Simulation summary

* RuNbH6 in Fm-3m: DFT-PBE formation energy 0.49 eV/atom
* CrKCs2F6 in Fm-3m: r2SCAN+U density 4.30 g/cm³, energy above competing phases -57 meV/atom
* TaAlO4 in I41md, temperature: 300, grain: 20: Boltzmann equation in PET-MAD, on a structure that the potential relaxed and DFT didn't mean lattice thermal conductivity at 300 K by the Boltzmann equation in a learned potential 12.11 W/(m K), lattice thermal conductivity in its best direction at 300 K by the Boltzmann equation in a learned potential 14.33 W/(m K), lattice thermal conductivity in its worst direction at 300 K by the Boltzmann equation in a learned potential 10.99 W/(m K), ratio of the best direction's lattice thermal conductivity to the worst's at 300 K by the Boltzmann equation in a learned potential 1.30, mean lattice thermal conductivity with one isotope of each element at 300 K by the Boltzmann equation in a learned potential 12.11 W/(m K), mean width of the phonons, as a share of their frequency, at 300 K by the Boltzmann equation in a learned potential 1.8 % [expt.: TaAlO4 (C2/m): thermal conductivity = 3.9 W/(m K) (polycrystal, 94.5% dense, 298 K, laser flash with DSC heat capacity)]
* GaBeGd in P63/mmc: DFT-r2SCAN volume 18.9 Å³/atom
* Nd3Cu4Ge4 in Immm, (121) surface: PET-MAD adsorption energy of whole H2 by a learned potential, which relaxed the structures -0.13 eV, energy of H2's fragments side by side by a learned potential, which relaxed the structures -0.79 eV
* NbTiSr2O6 in I4/m: PBEsol, Reuss's bound at 300 K Reuss bulk modulus at 300 K by PBEsol 169 GPa
* Bi5TiY3 in P63/mcm: a learned potential, at 300 K with vibrations, on a structure that the potential relaxed and DFT didn't volume at 300 K with vibrations by a learned potential 27.02 Å³ per atom
* KBiO2 in C2/c: DFT-HSE06 calculated least direct gap 2.72 eV
* Cr4Sr3O7 in I4/mmm: r2SCAN+U largest atomic moment 2.89 μB, magnetisation 0.00 T, size of the spin polarisation at Fermi level 0.0 %, lead of parallel spins over the best other order -204 meV per magnetic atom
* B2 CuSc: PET-OMAD-S (machine-learned potential) bulk modulus 90 GPa
* Fe3Mn4Ta in P-3m1: DFT-r2SCAN (remark: the magnetic order is undecided) largest atomic moment 3.60 μB, magnetisation 0.00 T, size of the spin polarisation at Fermi level 0.0 %, lead of parallel spins over the best other order -111 meV per magnetic atom
* Dion–Jacobson Ta2LaCsO7: r2SCAN+rVV10 volume 15.5 Å³/atom
* Na3MgHP2O8 in P-1: DFT-HSE06 calculated band gap 6.86 eV
* TiHfPb2O6 in Pmm2: DFT-PBEsol (remark: without LO-TO splitting) highest zone-center phonon 725 cm-1
* TaGa3 in I4/mmm: DFT-PBE volume 16.1 Å³/atom [expt.: volume = 16.05 Å³/atom (diffraction)]
* CoLi3H6 in R-3, NM calculation: DFT-r2SCAN density 1.89 g/cm³, cohesive energy 2.72 eV/atom
* Sb4S3SeTe2, 2D form, uniaxially strained by +2% along a shortest lattice vector: PET-OMat-S (machine-learned potential) lowest optical phonon at the zone centre (negative if imaginary) -30.17 cm⁻¹
* FeKRb2F6 in I4/m: r2SCAN+U (remark: the magnetic order is undecided) largest atomic moment 4.09 μB, magnetisation 0.34 T, lead of parallel spins over the best other order 0.0 meV per magnetic atom
* MgGa2Se4 in I-4: r2SCAN+rVV10 highest vibration at Γ, without the longitudinal shift 291 cm⁻¹, frequency of the strongest Raman line 135 cm⁻¹, scattering efficiency of the strongest Raman line above 50 cm⁻¹ 2038.4 10⁻⁹ per cm and steradian, scattering efficiency of all the Raman lines above 50 cm⁻¹, longitudinal ones aside 3652.2 10⁻⁹ per cm and steradian, share of the strongest Raman line in the area of all above 50 cm⁻¹, longitudinal ones aside 56 %
* Eu3SiO5 in I4/mcm: DFT-r2SCAN formation energy -3.16 eV/atom
* WC-type HfS in P-6m2: DFT-r2SCAN volume 17.1 Å³/atom
* alpha-AlCaF5 in C2/c: r2SCAN+rVV10 density 2.98 g/cm³, energy above competing phases 14 meV/atom, cohesive energy 5.54 eV/atom
* BeLi2B in P21/m: DFT-r2SCAN density 1.07 g/cm³, cohesive energy 3.38 eV/atom, states at Fermi level 0.19 per eV per atom
* β-Sn in I41/amd, +0.8% biaxial strain in the (001) plane: DFT-r2SCAN volume 27.8 Å³/atom [expt.: unstrained Sn (I41/amd): volume = 27.05 Å³/atom (diffraction)]
* DyLiO2 in Pnma: DFT-HSE06 density 6.78 g/cm³, energy above competing phases -8 meV/atom
* OsNaO3 in P-1: DFT-r2SCAN magnetic moment 0.00 μB/atom
* rutile TiO2 in P42/mnm: DFT-PBE mean electronic relative permittivity 7.927, long-wavelength refractive index (mean over directions) 2.815 [expt.: electronic permittivity = 7.37 (rutile, weighted mean over directions), refractive index = 2.616 (rutile, at 589 nm, lower of two principal indices)]
* Ra2ZrTiO6 in Amm2: r2SCANh calculated band gap 4.24 eV
* Pt8Si in I4/mmm: DFT-r2SCAN formation energy -0.15 eV/atom
* alpha-GeSe in Pnma, sheet, 2 layers: DFT (LDA) cleavage energy 0.46 J/m2
* TcAcGe in P4/nmm: DFT-r2SCAN volume 24.2 Å³/atom
* rock-salt YS in Fm-3m: DFT-PBEsol bulk modulus 104 GPa [expt.: bulk modulus = 96.9 GPa (single crystal, sound velocity at 30 MHz)]